PET-OMAD-S (machine-learned potential) predicts that α-aluminum trihydride (AlH3) has an entropy at 298.15 K of 32.916 J/(mol K). When it is measured, the standard entropy is 30 J/(mol K) (298.15 K, evaluated compilation).
a learned potential, harmonic, at constant volume, on a structure that the potential relaxed and DFT didn't predicts that CaAl in Pm-3m has a harmonic heat capacity at 298 K by a learned potential of 47.0 J/(mol K).
DFT (PBEsol) gives LiTlGe in F-43m a lowest optical phonon at the zone centre (negative if imaginary) of 146.0 cm⁻¹, a mean linear thermal expansion coefficient at 300 K of 20.38 10⁻⁶/K, a mean Grüneisen parameter at 300 K of 1.393, a heat capacity at constant pressure at 300 K of 73.23 J/(mol K) and an entropy at 298.15 K of 117.45 J/(mol K).
PBEsol, harmonic predicts that BaNbO2N in P4mm has a ratio of the lowest phonon gap's upper edge to its lower (1 if there is no gap) by PBEsol of 1.06, a zero-point energy by PBEsol of 58.2 meV per atom and a vibrational entropy at 298 K by PBEsol of 117.0 J/(mol K).
self-consistent phonons (a learned potential corrected by PBEsol, on DFT's structure as the potential relaxed it when warm) predicts that K2NiF6 in Fm-3m (temperature: 300) has a vibrational entropy at 300 K by SCPH in a potential corrected to PBEsol of 251.1 J/(mol K) and a temperature from which it is stable by SCPH in a potential corrected to PBEsol of 0.0 K.
PET-MAD, harmonic (on a structure that the potential relaxed and DFT didn't) gives Sr3O(OH)4 in R-3m, #166 a ratio of the lowest phonon gap's upper edge to its lower (1 if there is no gap) by a learned potential of 5.02, a zero-point energy by a learned potential of 125.9 meV per atom, a vibrational entropy at 298 K by a learned potential of 262 J/(mol K) and a harmonic heat capacity at 298 K by a learned potential of 222 J/(mol K).
harmonic phonons (r2SCAN+U, with PBEsol+U's Born charges) gives Li2VO3 in C2/m, #12 a ratio of the lowest phonon gap's upper edge to its lower (1 if there is no gap) by r2SCAN+U of 1.08, a zero-point energy by r2SCAN+U of 74.0 meV per atom, a vibrational entropy at 298 K by r2SCAN+U of 88.8 J/(mol K) and a harmonic heat capacity at 298 K by r2SCAN+U of 109.8 J/(mol K).
r2SCAN+rVV10, harmonic, at constant volume gives La2Ni2I in P21/m, #11 a harmonic heat capacity at 298 K by r2SCAN of 121.5 J/(mol K).